With rev-vdW-DF2, we obtain for MoSCl (P-1, #2) a formation enthalpy of -1.0 eV/atom.

With r²SCAN, we obtain for ZnBaF4 (Cmc2_1, #36) a dh of 7.6 pC/N, a lowest eigenvalue of the piezoelectric strain tensor d_3jk (field along polar axis 3) of -6.5 pC/N and a maximum shear-mode piezoelectric charge coefficient of 23.4 pC/N.

With PBE+D3(BJ), we obtain for a two-dimensional crystal of BiSb3Te6 (Cm, #8) (2 layers) a cleavage energy of 0.5 J m-2.

With GGA-PBE, we obtain for FeMgLa2O6 (P2_1/c, #14) a formation enthalpy of -2.7 eV/atom.

Calculations on ScRbI3 (P6_3/mmc, #194) with r2SCAN+rVV10 yield a V/N of 38 Å³ per atom.

Calculations on rock-salt TiC (Fm-3m) with r²SCAN yield an electrical resistivity at 300 K of 12 uOhm cm. Measurements on it find a resistivity of 52 μΩ cm.

With GGA-PBEsol, we obtain for α-Cr (at 2 GPa) a density of states within about 0.2 eV of the Fermi energy of 0.683 states/eV per atom, a ⟨vF⟩ of 5.414 10⁵ m/s, a VRH shear modulus G of 132.7 GPa, a VRH Young's modulus of 346.0 GPa, an elastic stiffness constant C11 of 545.2 GPa and an elastic stiffness constant C12 of 167.3 GPa. In experiments on Cr (Im-3m) at ambient pressure, the Young's modulus is 279.1 GPa (isotropic), the C11 is 350 GPa (single crystal, 300 K) and the C12 is 67.8 GPa (single crystal, 293 K). In experiments on Cr (bcc, Im-3m) at ambient pressure, the shear modulus is 115 GPa (polycrystal).

With GGA-PBEsol, we obtain for a neutral As-on-Ga antisite in GaAl2PAs2 (P3m1) (24-atom cell) an average outward displacement of the defect's nearest neighbors of 0.118 Å and a maximum atomic displacement in the host lattice of 0.118 Å.

With r²SCAN, we obtain for BiPd2Ca2 (C2/c, #15) a mass density of 7.13 g/cm3, a cohesive energy of 3.72 eV/atom and an electronic density of states at the Fermi level N(EF) of 0.40 per eV per atom.

Calculations on WTlLiO4 (F-43m, #216) with r²SCAN yield a mass density of 5.22 g/cm3, an energy above the lowest-energy combination of other phases of 59 meV atom⁻¹ and a cohesive energy of 5.32 eV/atom.

With vdW-DF-cx, we obtain for NbSb2S2 (P-6m2) a calculated bandgap of 0.0 eV.

Calculations on CsSbCl6 (C2/c) with GGA-PBE yield a formation enthalpy of -1.1 eV/atom.

Calculations on Mn3Rb2S4 (Ibam, #72) with r²SCAN yield a net magnetic moment μ of 0.0 Bohr magnetons per atom.

Calculations on antifluorite Rb2Se (Fm-3m) with GGA-PBEsol yield a lowest zone-center optical phonon frequency (negative if imaginary) of 77.88 cm⁻¹.

Calculations on NbC (R-3m, #166) with r²SCAN yield a formation enthalpy of -0.5 eV/atom. Measurements on NbC (Fm-3m) find a formation enthalpy of -33.3 kcal/mol.

Calculations on LiBiS2 (R-3m) (temperature: 300, bands: hse06, carriers: holes, doping: 19) with perturbation theory (r2SCAN) yield an optical dielectric constant (AMSET input) of 8.7.

Calculations on Al2Ba3N4 (Pnna, #52) with r²SCAN yield a mass density of 5.44 g/cm3, an energy above the lowest-energy combination of other phases of -54 meV atom⁻¹ and a cohesive energy of 4.73 eV/atom. Experimentally, it has a density of 5.457 g/cm³ (orthorhombic, single crystal, calculated from lattice parameters).

Calculations on Hf3Pd2 (I4/mmm) with r²SCAN yield a net magnetic moment μ of 0.0 Bohr magnetons per atom.

With r²SCAN, we obtain for Ni4YCaSi4 (P4/mmm, #123) a V/N of 15 Å³ per atom.

Calculations on Ga2PN (P3m1) with GGA-PBEsol yield a density of states within about 0.2 eV of the Fermi energy of 0.086 states/eV per atom, a VRH shear modulus G of 56.83 GPa, a VRH Young's modulus of 145.7 GPa, an elastic stiffness constant C11 of 179.6 GPa, an elastic stiffness constant C12 of 79.80 GPa and an elastic stiffness constant C13 of 58.81 GPa.

With r2SCAN+rVV10, we obtain for SiC (P6_3/mmc, #194) a V/N of 15 Å³ per atom. In experiments on SiC (R3m), the volume is 10.35 Å³/atom (diffraction).

With r2SCAN+rVV10, we obtain for FeRb3Cl5 (Cmcm, #63) a calculated minimum direct band gap of 0.39 eV.

Calculations on δ′-NbN (P63/mmc) (+2.4% biaxial strain in the (0001) plane) with GGA-PBEsol yield a V/N of 11 Å³ per atom. In the lab, unstrained NbN (P63/mmc) shows a volume of 10.55 Å³/atom (diffraction).

Calculations on Ti2ZrBa3O9 (Cm, #8) with r2SCAN+rVV10 yield a net magnetic moment μ of 0.0 Bohr magnetons per atom.